crystal; space group; system; method; remark; result; expt.
cubic Mg2Si; Fm-3m; -2.25% (001) biaxial strain, out-of-plane dimension fixed; DFT (PBEsol); without LO-TO splitting; maximum zone-center phonon frequency (no LO-TO splitting) 305 cm-1; unstrained Mg2Si (Fm-3m): highest zone-centre phonon = 267 cm⁻¹ (at 300 K)
wolframite-type WNiO4; -; opposite spins on successive (100) layers; HSE06 hybrid DFT; -; largest on-site spin moment 1.719 Bohr magnetons; WNiO4 (P2/c): ordered moment = 2.25 μB (for Ni, by neutron diffraction, on a single crystal)